{"compound": "Ba6Ag2Zn", "space_group": "#69", "method": "r2SCAN+rVV10", "compression modulus [GPa]": 17}
{"compound": "Fe3Co4Ga2", "space_group": "P-3m1", "method": "SevenNet-l3i5 (machine-learned potential)", "compression modulus [GPa]": 154}
{"compound": "ordered Sr0.5Ca0.5Bi3", "space_group": "#123", "method": "r2SCAN+rVV10", "compression modulus [GPa]": 50}
{"compound": "Ag2PdO2", "space_group": "#12", "method": "DFT (r2SCAN)", "compression modulus [GPa]": 102}
{"compound": "Li2ErCuBr6", "space_group": "C2", "method": "r2SCAN+rVV10", "compression modulus [GPa]": 17}
{"compound": "C49 titanium disilicide", "space_group": "#63", "measured": "TiSi2 (Fddd): bulk modulus 148.9 GPa (single crystal, Hill average of Nakamura's measured elastic constants)", "method": "DFT-PBEsol", "compression modulus [GPa]": 142}
{"compound": "NaSbS2", "space_group": "Pm", "method": "PET-OMat-S (machine-learned potential)", "compression modulus [GPa]": 22}
{"compound": "Fe2WO6", "space_group": "#60", "method": "r2SCAN+U", "compression modulus [GPa]": 206}